DFT results

We ran DFT-HSE06 on Ba4Pt3O9 (P1) and found that its calculated electronic band gap is 3.38 eV.
We ran GW (G₀W₀@r2SCAN) on ordered Cd0.25Zn0.75Se (P-4m2) and found that its calculated electronic band gap is 2.36 eV. In the lab, Cd0.25Zn0.75Se (alloy, F-43m) shows a band gap of 2.46 eV (film, 15 K, photoluminescence).
We ran DFT-HSE06 on defect chalcopyrite ZnGa2Se4 and found that its calculated electronic band gap is 2.52 eV. As measured, ZnGa2Se4 (I-4) has a band gap of 2.2 eV (defect chalcopyrite, 298 K, approximate).
When LiHg2BSe4 (I-4) is calculated with SG4, the calculated electronic band gap is 0.78 eV.
When Ca4SiN4 (P21/c) is calculated with DFT-HSE06, the calculated electronic band gap is 2.46 eV.
When Cs2Rb8Cr11Te16 (Cm) is calculated with DFT-r2SCAN, the calculated electronic band gap is 0.98 eV.
When K3NaGa4O8 (Pca21) is calculated with DFT-HSE06, the calculated electronic band gap is 4.85 eV.
We ran r2SCAN+U on CaLaFeSnO6 (Pc) and found that its calculated electronic band gap is 2.79 eV.
We ran DFT-HSE06 on γ-MoTe2 and found that its calculated electronic band gap is 0.00 eV. Experimentally, MoTe2 (2H, P63/mmc) has a band gap of 1.0 eV.
When Sr2Ni2Ru2Si3Ge (C2) (under biaxial strain of +1.5% in the (001) plane) is calculated with DFT-r2SCAN, the calculated electronic band gap is 0.00 eV.
We ran PBEsol+SOC on Zr2MnIr2CoAl2 (P-4m2) and found that its calculated electronic band gap is 0.00 eV.
We ran DFT-HSE06 on Ca2RhIr3Ge4 (P-4m2) and found that its calculated electronic band gap is 0.00 eV.